formula & space group & case & method & remark & result & observed \\
\hline
Al$_4$Ge$_4$Sc$_3$Y & Cm, No. 8 & - & DFT-r2SCAN & - & N(E) within ~0.4 eV of E$_F$ 0.307 states/eV per atom & - \\
Cu$_2$Te$_3$Ti & - & free-standing 2D crystal & r2SCAN-L & - & N(E) within ~0.4 eV of E$_F$ 0.281 states/eV per atom & - \\
Bi$_4$La$_3$Y & Cmmm, No. 65 & - & BLYP & - & N(E) within ~0.4 eV of E$_F$ 0.173 states/eV per atom & - \\
CuGeMn$_2$ & P4/mmm, No. 123 & neutral vacant copper site, 32-atom cell & DFT-PBEsol & - & N(E) within ~0.4 eV of E$_F$ 0.678 states/eV per atom; spin polarisation near the Fermi level -14.95 %; total magnetic moment per cell 41.04 μB; maximum site-projected spin moment 2.634 μB & - \\
Ag$_2$F$_5$ & C2/c, No. 15 & - & DFT-r2SCAN & doubtful: it relaxed to a cell whose proportions differ from the given one's by over 8% & N(E) within ~0.4 eV of E$_F$ 0.349 states/eV per atom & - \\
AsRhTi & P31m, No. 157 & - & r2SCAN+rVV10 & - & N(E) within ~0.4 eV of E$_F$ 0.666 states/eV per atom & - \\
Ge$_4$S$_7$Te & Pm, No. 6 & on the lattice of Hf4S7Te & r2SCAN+D3(BJ) & - & N(E) within ~0.4 eV of E$_F$ 0.171 states/eV per atom & - \\
AgCaGe$_2$Mn & F222, No. 22 & - & r2SCAN+rVV10 & - & N(E) within ~0.4 eV of E$_F$ 0.287 states/eV per atom; spin polarisation near the Fermi level 5.29 %; maximum site-projected spin moment 4.008 μB & - \\
CuHfSn & I4/mmm, No. 139 & bismuth dopant on a tin site, 1 in 10 & DFT-r2SCAN & - & N(E) within ~0.4 eV of E$_F$ 0.322 states/eV per atom & - \\
Al$_8$Ni$_3$Rh$_3$Ru$_2$ & P4/mmm, No. 123 & - & v2-sregTM & - & N(E) within ~0.4 eV of E$_F$ 0.343 states/eV per atom & - \\
Fe$_3$Mn$_{13}$ & Amm2, No. 38 & - & DFT-PBEsol & doubtful & N(E) within ~0.4 eV of E$_F$ 1.229 states/eV per atom; spin polarisation near the Fermi level -9.16 %; maximum site-projected spin moment 1.429 μB & - \\
Ti2Co3Ni4Al5 & P4mm & - & DFT-PBEsol & - & N(E) within ~0.4 eV of E$_F$ 0.701 states/eV per atom; G$_H$ 77.77 GPa; polycrystalline Young's modulus (Hill) 204.1 GPa; elastic stiffness constant C$_{11}$ 235.5 GPa; elastic stiffness constant C$_{12}$ 146.9 GPa; elastic stiffness constant C$_{13}$ 153.8 GPa & - \\
Ag$_2$Mg$_3$Sr & P6/mmm, No. 191 & - & r2SCAN+rVV10 & - & N(E) within ~0.4 eV of E$_F$ 0.487 states/eV per atom & - \\
CoFe$_2$Ni$_8$Pt & P2/m, No. 10 & manganese dopant on an iron site, 1 in 4 & DFT-r2SCAN & - & N(E) within ~0.4 eV of E$_F$ 0.811 states/eV per atom; spin polarisation near the Fermi level -59.28 %; total magnetic moment per cell 27.96 μB; maximum site-projected spin moment 3.563 μB & - \\
AgGaSc$_2$ & P4/mmm, No. 123 & tin dopant on a gallium site, 1 in 8 & HISS & - & N(E) within ~0.4 eV of E$_F$ 0.436 states/eV per atom & - \\
Ca$_2$Sr$_2$Zn$_3$ & R$\bar{3}$m, No. 166 & neutral calcium self-interstitial, 28-atom cell & DFT-PBEsol & - & N(E) within ~0.4 eV of E$_F$ 0.803 states/eV per atom & - \\
TaNb4Se2S2 & C2/m & Br substituting for S, 1 in 6 & DFT-r2SCAN & - & N(E) within ~0.4 eV of E$_F$ 0.505 states/eV per atom & - \\
D019 AlNi$_3$ & - & - & HSE12 & - & N(E) within ~0.4 eV of E$_F$ 0.298 states/eV per atom; spin polarisation near the Fermi level -20.29 %; maximum site-projected spin moment 0.643 μB & AlNi3 (cubic Cu3Au type (L1_2), Pm-3m): ordered moment = 0.075 μB (for Ni, magnetisation) \\
Mo$_3$NbS$_4$Se$_4$ & Pmm2, No. 25 & neutral selenium antisite on the molybdenum site (site 1 of 3), 24-atom cell & HLE17 & - & N(E) within ~0.4 eV of E$_F$ 0.495 states/eV per atom & - \\
Sn3Si11C2 & P3m1 & - & HISS & - & N(E) within ~0.4 eV of E$_F$ 0.056 states/eV per atom & - \\
Mg7Au2In & I4/mmm & - & r2SCAN+D3(BJ) & - & N(E) within ~0.4 eV of E$_F$ 0.364 states/eV per atom & - \\
InPY$_2$ & R$\bar{3}$m, No. 166 & neutral vacant phosphorus site, 28-atom cell & vdW-DF3-opt1 & - & N(E) within ~0.4 eV of E$_F$ 0.582 states/eV per atom & - \\
Ag$_3$CrS$_4$ & I$\bar{4}$2m, No. 121 & - & DFT-PBEsol & - & N(E) within ~0.4 eV of E$_F$ 0.345 states/eV per atom; spin polarisation near the Fermi level 67.54 %; maximum site-projected spin moment 1.074 μB & - \\
Ir$_8$MnTi & P4/m, No. 83 & - & DFT-HSE06 & - & N(E) within ~0.4 eV of E$_F$ 0.488 states/eV per atom; spin polarisation near the Fermi level 12.01 %; maximum site-projected spin moment 4.142 μB; enthalpy of mixing ΔH$_{mix}$ from the I4/m end members MnIr$_4$ and TiIr$_4$ -15.63 meV/atom & - \\
B$_4$HfY & P6/mmm, No. 191 & 1 + 1 superlattice & DFT-HSE06 & - & N(E) within ~0.4 eV of E$_F$ 0.180 states/eV per atom; G$_H$ 215.3 GPa; polycrystalline Young's modulus (Hill) 482.2 GPa; elastic stiffness constant C$_{11}$ 518.3 GPa; elastic stiffness constant C$_{12}$ 44.43 GPa; elastic stiffness constant C$_{13}$ 91.59 GPa & - \\
MoNb$_2$Se$_8$W & Pmm2, No. 25 & - & DFT (LDA) & - & N(E) within ~0.4 eV of E$_F$ 0.531 states/eV per atom & - \\
Zr3AlO & Cmcm & - & HSE12s & - & N(E) within ~0.4 eV of E$_F$ 0.454 states/eV per atom & - \\
Pt$_3$Yb & Pm$\bar{3}$m, No. 221 & - & HSE12s & - & N(E) within ~0.4 eV of E$_F$ 1.798 states/eV per atom & - \\
FeO & P6$_3$/mmc, No. 194 & spins up-up-down & LDA+U & - & N(E) within ~0.4 eV of E$_F$ 0.856 states/eV per atom; spin polarisation near the Fermi level -24.62 %; maximum site-projected spin moment 3.709 μB; ΔE vs. the FM-start solution 108.4 meV per Fe atom & FeO (Fm-3m): ordered moment = 4.03 μB (for Fe, for the composition Fe₀.₉₉O, at 8 K, by neutron diffraction, on a powder) \\
PdScSi & P$\bar{6}$m2, No. 187 & - & DFT-HSE06 & - & N(E) within ~0.4 eV of E$_F$ 0.288 states/eV per atom; G$_H$ 64.57 GPa; polycrystalline Young's modulus (Hill) 166.4 GPa; elastic stiffness constant C$_{11}$ 265.1 GPa; elastic stiffness constant C$_{12}$ 113.9 GPa; elastic stiffness constant C$_{13}$ 78.45 GPa & - \\
Au$_2$Nb & I4/mmm, No. 139 & - & vdW-DF2 & - & N(E) within ~0.4 eV of E$_F$ 0.713 states/eV per atom & - \\
Y8P3Se4S & R-3m & - & DFT-PBEsol & - & N(E) within ~0.4 eV of E$_F$ 0.336 states/eV per atom & - \\